Crystal & Symmetry & Case & Theory & Result & experimental value \\
\hline
BaAgSeF & P4/nmm & - & the Bethe-Salpeter equation (on r²SCAN's bands) & energy of the first bright exciton relative to the lowest singlet exciton 0.000 meV; splitting between the lowest singlet and the first non-dark singlet 0.000 meV & - \\
BiAlIrO6 & P-31c, #163 & - & r2SCAN & net magnetization 0.0 μB per atom & - \\
Ti2SnC MAX phase & P63/mmc & - & PBEsol & ρ(300 K) 13 μΩ-cm & - \\
barium titanate & C222_1, #20 & - & r2SCAN & cell volume per atom 14 Å3/atom & BaTiO3 (R3m): volume 12.84 Å³/atom (diffraction) \\
RbNb3O2N4 & C2/m, #12 & - & r²SCAN+rVV10 & cell volume per atom 15 Å3/atom & - \\
Cs2CdSnO4 & I-4, #82 & - & r2SCAN & calculated E_gap 2.5 eV & - \\
GeSi9 & R3m, #160 & - & PET-OMAD-S (machine-learned potential) & formation energy 0.0 eV per atom & - \\
BiP6F3 & P-1, #2 & - & r²SCAN+rVV10 & bulk elastic modulus 39 GPa & - \\
ZrPtGe & F-43m, #216 & -3% [110] uniaxial strain & HSE06@PBE & calculated minimum direct energy gap 2.114 eV & - \\
CsAuS2 & P4/mbm, #127 & - & r2SCAN & formation energy -0.7 eV per atom & - \\
ThPa3Co4Sn4 & P-43m & - & phonons alone in r²SCAN, at 300 K & electron mean free path at 300 K 1.4 nm & - \\
KNa & Pm-3m, #221 & - & PBEsol & bulk elastic modulus 5 GPa & - \\
RbLaHf2O6 & Cmmm, #65 & without spin polarization & r²SCAN+rVV10 & cell volume per atom 14 Å3/atom & - \\
Al2PAs & P-4m2, #115 & +2% isotropic strain within the (001) plane & PET-MAD-S 1.6 (machine-learned potential) & cell volume per atom 22 Å3/atom & - \\
magnesium germanium nitride & P3m1, #156 & -3% isotropic strain within the (0001) plane & PBEsol & isotropic shear modulus μ (Hill approximation) 72.78 GPa; isotropic Young's modulus in the Voigt–Reuss–Hill (VRH) scheme 190.6 GPa; elastic constant C11 303.6 GPa; elastic constant C12 128.7 GPa; elastic constant C13 77.70 GPa & - \\
Cs2NiH4 & I4/mmm & - & r2SCAN & density 3.38 g/cm^3; signed distance to the hull of all other phases (positive above) -2 meV atom⁻¹; cohesive energy per atom 2.44 eV per atom & - \\